Computed values

alpha-CuGaO₂ by HSEsol => computed minimum vertical band gap 3.752 eV [lab value: CuGaO2 (Pna21): optical gap = 1.47 eV (at an unstated temperature, by diffuse reflectance, on a powder)]
ordered Ga₀.₂Al₀.₈As (space group Cm, monoclinic) by HSE06@PBE => computed minimum vertical band gap 2.404 eV
2H-CuScO2 (space group P63/mmc) by revPBE => computed minimum vertical band gap 2.488 eV [lab value: CuScO2 (3-layer polytype, R-3m): optical gap = 3.88 eV (powder, UV-vis absorption spectra)]
zinc-blende ZnSe (space group F4̄3m, cubic) by HSE06 => computed minimum vertical band gap 2.700 eV [lab value: band gap = 2.67 eV (cubic, 300 K)]
BeCdSSe (space group P3m1), -0.75% biaxial strain in the (0001) plane by optB86b-vdW => computed minimum vertical band gap 0.847 eV
MgI₂, sheet, two monolayers in the same orientation, iodine above iodine by r²SCAN+D3(BJ) => computed minimum vertical band gap 4.676 eV
NaPF₆ (space group Fm3̄m, cubic), (001) in-plane biaxial strain of +4.5%, no out-of-plane cell relaxation by rSCAN => computed minimum vertical band gap 8.069 eV
cubic perovskite BaZrO₃, uniaxial [001] strain of +1.5% by GW (G0W0@PBEsol) => computed minimum vertical band gap 4.928 eV [lab value: unstrained BaZrO3 (cubic perovskite, Pm-3m): smallest direct gap = 4.86 eV (UV-visible transmittance)]
ordered Ga₁.₅Al₀.₅O₃ (space group Cm, monoclinic), uniaxial [001] strain of +1.5% by LDA => computed minimum vertical band gap 2.786 eV [lab value: Ga1.5Al0.5O3 (alloy, monoclinic beta, C2/m): band gap = 5.15 eV (film, XPS energy loss onset)]
NaMgBi (space group P4/nmm, tetragonal) by HSE06 => computed minimum vertical band gap 0.721 eV
γ-CuCl by GW (G0W0@PBE) => computed minimum vertical band gap 1.527 eV [lab value: band gap = 3.4 eV]
TaNbO₅ (space group Pmn2₁, orthorhombic) by HSE06@PBE => computed minimum vertical band gap 4.672 eV
BaCu2S2 (space group I4/mmm), +2% biaxial strain in the (001) plane by r²SCAN+rVV10 => computed minimum vertical band gap 0.489 eV [lab value: unstrained BaCu2S2 (α, Pnma): band gap = 2.3 eV]
SnO₂ (space group P3₁21, trigonal) by r²SCANh => computed minimum vertical band gap 3.118 eV [lab value: SnO2 (P42/mnm): band gap = 3.6 eV (bulk)]
Cd₂AsPTe₆ (space group Cm, monoclinic), uniaxial ε_[010] = +1.5%, ε⊥ = 0 by HSEsol => computed minimum vertical band gap 0.859 eV
half-Heusler ScAuSn by WC (remark: doubtful: the gap is so narrow that the bands may be crossed or inverted) => computed minimum vertical band gap 1.387 eV
antifluorite Rb₂S (space group Fm3̄m, cubic), at 8 GPa by WC => computed minimum vertical band gap 3.101 eV
BaAlSiH (space group P3m1), -0.8% uniaxial strain along [0001] by GW (G0W0@PBE) => computed minimum vertical band gap 1.627 eV
InGa₄AlN₆ (space group P3m1, trigonal) by PBE0@PBE => computed minimum vertical band gap 2.867 eV
Al₃SbAs₂ (space group P3m1, trigonal), shear strain of +6.75% between the [112̄0] and [11̄00] directions by GW (G0W0@LDA) => computed minimum vertical band gap 0.577 eV
rock-salt SrTe (space group Fm3̄m, cubic) by GW (G0W0@PBE) => computed minimum vertical band gap 3.572 eV [lab value: smallest direct gap = 3.6 eV (optical spectroscopy)]
YPtSb (space group F4̄3m, cubic), at 1.5 GPa by PBEsol => computed minimum vertical band gap 0.461 eV [lab value: YPtSb (F-43m) at ambient pressure: band gap = 0.16 eV (high-temperature resistivity)]
BeHgS₂ (space group P4̄m2, tetragonal) by HSE06@PBE => computed minimum vertical band gap 2.161 eV
Ga2PSb (space group R3m), (11-20) surface, 6.2 Å film by PBE+D4 => computed minimum vertical band gap 0.371 eV
BeSnP₂, (110) film, thickness ≈ 10 Å, indices referred to the ordered cell by r2SCAN => computed minimum vertical band gap 0.915 eV
zinc-blende CdS (space group F-43m) by HSE06 => computed minimum vertical band gap 2.190 eV [lab value: band gap = 2.4 eV (sphalerite)]
TiSnSe₄(110) slab (space group Imma, orthorhombic), 7.8 Å thick layer by PBE => computed minimum vertical band gap 0.280 eV
Au2S (space group Pn-3m) by r2SCAN => computed minimum vertical band gap 2.435 eV
wurtzite ZnS (space group P6₃mc, hexagonal), (0001) in-plane biaxial strain of +1.5%, no out-of-plane cell relaxation by LDA => computed minimum vertical band gap 1.948 eV [lab value: unstrained ZnS (2H, P63mc): band gap = 3.91 eV (2 K, gap at Gamma)]
Li₃As (space group P6₃/mmc, hexagonal), in the unit cell of Li₃P by B3LYP => computed minimum vertical band gap 3.479 eV
ZnAl₂O₄ spinel (space group Fd3̄m, cubic), uniaxial [001] strain of +1.6% by LDA => computed minimum vertical band gap 4.142 eV
zinc-blende BeS (space group F4̄3m, cubic), at 9 GPa by WC => computed minimum vertical band gap 5.560 eV